Computed values

* Pt5Ni4Cu intermetallic (space group P4/mmm): EAM (force field) bulk modulus 211 GPa
* ScTaPd2Sn2 intermetallic (space group Pmn2_1): DFT (r2SCAN) bulk modulus 129 GPa
* Zr4Sb2AsP (space group P-3m1): DFT (r2SCAN) bulk modulus 117 GPa
* D8m pentamolybdenum trisilicide: DFT (r2SCAN) bulk modulus 256 GPa [measured: bulk modulus = 242 GPa (single crystal, average of single-crystal elastic constants)]
* rhombohedral antimony telluride (space group R-3m): r2SCAN+D4 bulk modulus 28 GPa [measured: bulk modulus = 44.8 GPa (single crystal)]
* zinc tin arsenide Zn2SnAs3 (space group Cm): MACE-MPA-0 (machine-learned potential) bulk modulus 53 GPa